With r2SCAN+U, we obtain for orthorhombic GaNiO<sub>4</sub>Tl in Imma, no. 74 an average volume per atom of 11.8 Å³ per atom.

With DFT (r2SCAN), we obtain for C54 TiGe2 in Fddd an average volume per atom of 15.9 Å³ per atom. Experimentally, it has a volume of 15.97 Å³/atom (diffraction).

Calculations on tetragonal Ba<sub>2</sub>Bi<sub>3</sub>O<sub>2</sub>Sr<sub>4</sub> in I4/mmm, no. 139 with DFT (PBEsol) yield an average volume per atom of 31.8 Å³ per atom.

With hybrid DFT (HSE06), we obtain for monoclinic O<sub>9</sub>TiV<sub>3</sub> in Cc, no. 9 an average volume per atom of 15.5 Å³ per atom.

With r2SCAN+D3(BJ), we obtain for rhombohedral AsLuSbY in R3m, no. 160 an average volume per atom of 25.8 Å³ per atom.

Calculations on Na2YScTe4 in P2/m with DFT (PBEsol) yield an average volume per atom of 29.4 Å³ per atom.

Calculations on rhombohedral Ca<sub>2</sub>Ni<sub>3</sub>Pt in R-3m, no. 166 with vdW-DF-cx yield an average volume per atom of 15.7 Å³ per atom.

Calculations on orthorhombic Mg<sub>14</sub>MnZn in Amm2, no. 38 with DFT (r2SCAN) yield an average volume per atom of 21.3 Å³ per atom.

Calculations on tetragonal ClI<sub>5</sub>Rb<sub>2</sub>Th in I4mm, no. 107 with r2SCAN+rVV10 yield an average volume per atom of 44.2 Å³ per atom.

With DFT (r2SCAN), we obtain for rhombohedral HfTaW<sub>2</sub> in R3m, no. 160 an average volume per atom of 18.3 Å³ per atom.

Calculations on monoclinic Al<sub>2</sub>In<sub>2</sub>N<sub>3</sub>Sb in Pm, no. 6 with r2SCAN-L yield an average volume per atom of 16.7 Å³ per atom.

With DFT (r2SCAN), we obtain for rhombohedral Co<sub>8</sub>H in R-3m, no. 166 an average volume per atom of 9.9 Å³ per atom.

With DFT (r2SCAN), we obtain for monoclinic AlLa<sub>4</sub>Ru in C2/c, no. 15 an average volume per atom of 30.3 Å³ per atom.

Calculations on CsPaO3 in Fd-3m with DFT (r2SCAN) yield an average volume per atom of 20.1 Å³ per atom.

Calculations on tetragonal Ir<sub>3</sub>Mn in P4/mmm, no. 123 ((110) biaxial strain, ε = +0.75%) with DFT (PBEsol) (remark: not the ground state) yield an average volume per atom of 13.6 Å³ per atom.

With hybrid DFT (HSE06), we obtain for orthorhombic AlHf<sub>2</sub>N<sub>3</sub> in Immm, no. 71 an average volume per atom of 10.6 Å³ per atom.